| compound | symmetry | system | theory | result | experiment |
|---|---|---|---|---|---|
| wulfenite (PbMoO<sub>4</sub>) | - | - | r²SCAN+rVV10 | formation energy from the elements -2.00 eV per atom | formation enthalpy = -1051.9 kJ/mol (wulfenite, 298.15 K) |
| AlSb | F-43m | - | DFT (r2SCAN) | volume 29.4 Å3/atom | volume = 28.86 Å³/atom (diffraction) |
| fluorite-type MnF<sub>2</sub> | - | - | DFT (r2SCAN) | maximum local magnetic moment 4.37 Bohr magnetons; spontaneous magnetization 0.00 T; ferromagnetic stabilization energy relative to the lowest competing magnetic order -13 meV per magnetic atom | MnF2 (rutile, P42/mnm): ordered moment = 5 μB (for Mn) |
| β-oxalic acid (C<sub>2</sub>H<sub>2</sub>O<sub>4</sub>) | - | - | DFT (r2SCAN) | average O 1s screening shift 3.16 eV | - |
| Y<sub>2</sub>Ni<sub>2</sub>Ge | Immm | - | DFT (r2SCAN) | formation energy from the elements -0.62 eV per atom | - |
| MgLiBi | F-43m | - | PET-OMAD-S (machine-learned potential) | volume 22.6 Å3/atom | - |
| rock-salt CaSe | Fm-3m | under an applied pressure of 1.5 GPa | DFT (r2SCAN) | m<sub>e</sub>* 0.39 m_e | - |
| Na<sub>2</sub>PdCl<sub>4</sub> | Cmmm | - | r²SCAN+rVV10 | formation energy from the elements -1.42 eV per atom | - |
| LiCo<sub>2</sub>CrO<sub>4</sub> | C2/c | - | r²SCAN+U | theoretical smallest direct gap 2.64 eV | - |
| Co<sub>7</sub>Cu<sub>3</sub> | P3m1 | - | DFT-PBE | D<sub>calc</sub> 8.926 g/cm^3; average nearest-neighbor distance 2.459 angstrom; a-axis lattice constant 2.501 angstrom; unit-cell parameter c 20.72 angstrom; average distance from the Cu site to its 12 nearest neighbors 2.538 angstrom | - |
| TaTiRh<sub>6</sub> | Fm-3m | - | rSCAN | theoretical band gap 0.00 eV | - |
| AgAuS | Cmcm | - | PBEsol0 | theoretical band gap 1.64 eV | - |
| TaIrGe | Pnma | - | DFT (r2SCAN) | magnetization M 0.00 μB per atom | - |
| Na<sub>6</sub>MgS<sub>4</sub> | P6<sub>3</sub>mc | compare: mixture | LDA against the same mixture | LDA decomposition energy (compound minus competing-phase mixture) -3 meV atom⁻¹ | - |
| Li4HfGeN4 | P21/m | - | DFT (r2SCAN) | magnetization M 0.00 μB per atom | - |
| TiNbC2 | P-3m1 | - | DFT (r2SCAN) | volume 11.3 Å3/atom | - |
| B2 IrAl | - | - | DFT-PBE | bulk elastic modulus 230 GPa | - |
| LiMnO<sub>2</sub> | Pmmn | - | r²SCAN+U+rVV10 | D<sub>calc</sub> 4.29 g/cm^3; energy above the convex hull of competing phases 13 meV atom⁻¹ | density = 4.2 g/cm³ (orthorhombic) |
| AlB<sub>2</sub>N<sub>2</sub>P | I-4m2 | - | HSE06@PBE | theoretical band gap 1.91 eV | - |
| BaCaSi | Pnma | - | DFT (r2SCAN) | magnetization M 0.00 μB per atom | - |
| Li<sub>2</sub>O | Fm-3m | - | SCAN | volume 8.2 Å3/atom | volume = 8.23 Å³/atom (diffraction) |
| K<sub>4</sub>ZnAs<sub>2</sub> | R-3m | biaxially strained by +2% in the (0001) plane, cell otherwise fixed | PET-MAD-S 1.6 (machine-learned potential) | lowest optical phonon frequency at Γ (imaginary shown as negative) 38.95 cm-1 | - |
| KTaSe<sub>3</sub> | P6<sub>3</sub>mc | - | r²SCAN+rVV10 | volume 27.6 Å3/atom | - |
| EuAsO4 | I41/amd | - | DFT-PBE | volume 14.3 Å3/atom | volume = 13.62 Å³/atom (295 K, diffraction) |